Simulation summary

SrLa4ON4 [I4/m]; r²SCAN (remark: has imaginary modes); electronic permittivity: 8.00; refractive index: 2.83; birefringence: 0.139; reflectance below the gap: 0.228; electronic polarisability: 30.8 Å³ per formula unit; highest polar longitudinal frequency: 477 cm-1
CrB-type YSi [Cmcm]; r²SCAN; magnetic moment: 0.00 μB per atom
BaPu(BO3)2 [R-3]; r²SCAN shifted to the HSE06 gap; onset of direct absorption at 1 per μm: 2.96 eV; calculated onset above band gap: 0.06 eV; onset of direct absorption at 10 per μm: 4.65 eV; direct absorption at 589 nm: 0.00 per μm; efficiency of an ideal solar cell 0.5 μm thick by direct absorption: 4.6 %
SrAu2SnSe4 [I222]; r²SCAN+rVV10; formation energy: -0.74 eV per atom
RbLaF4 [Pnma]; r²SCAN shifted to the HSE06 gap; onset of direct absorption at 1 per μm: 9.22 eV; calculated onset above band gap: 0.10 eV; onset of direct absorption at 10 per μm: 9.43 eV; direct absorption at 589 nm: 0.00 per μm; efficiency of an ideal solar cell 0.5 μm thick by direct absorption: 0.0 %
Mg2Ga7Al2 [P-1]; r²SCAN; quadrupole coupling size (Al): 3.15 MHz; highest NQR line (Al): 0.875 MHz
MgMnV(BO3)2 [P2/m]; r²SCAN; calculated band gap: 2.17 eV
Zn2STe [Cm], S_Zn^{0} defect (site 2 of 6), 36-atom host supercell, chemical potentials taken from the elemental phases; PBEsol (remark: doubtful: it relaxed to a cell whose proportions differ from the given one's by over 8%); formation energy: 2.60 eV
film of tetragonal Hf3Si2 (110) on orthorhombic CdP2 (100); r²SCAN+rVV10; shortest distance across: 2.43 Å; interface dipole: 0.24 eV
NiAuSb4 [P21/c]; r²SCAN; resistivity times mean free path along worst axis: 17.8 ×10⁻¹⁶ Ω m²
YTiGe [I4/mmm]; r²SCAN; rms displacement along one axis at 298 K (Y): 0.075 Å; rms displacement along one axis at 298 K (Ti): 0.081 Å; rms displacement along one axis at 298 K (Ge): 0.076 Å
LuFe6Ge6 [P6/mmm]; r²SCAN; electrons per atom (filled shells, Ge 4s): 1.4; band centre from the Fermi level (filled shells, Ge 4s): -9.41 eV; electrons per atom (filled shells, Ge 4p): 3.0; band centre from the Fermi level (filled shells, Ge 4p): -4.16 eV
Pb3Hg3SeTeS4 [Cm]; PET-OMAD-S (machine-learned potential); formation energy: -0.24 eV per atom
europium hexaboride [Pm-3m]; rev-vdW-DF2; volume: 10.1 Å³ per atom; vs experiment: volume 10.51 Å³/atom (diffraction)
TiGaSi [Cmcm], +1.6% uniaxial strain along [010], other dimensions held; r²SCAN (remark: without LO-TO splitting); highest zone-center phonon: 400 cm⁻¹
Mo2As3 [C2/m]; r²SCAN; states at the Fermi level per eV per atom of its element (Mo 4d): 0.58; states at the Fermi level per eV per atom of its element (As 4s): 0.015; states at the Fermi level per eV per atom of its element (As 4p): 0.18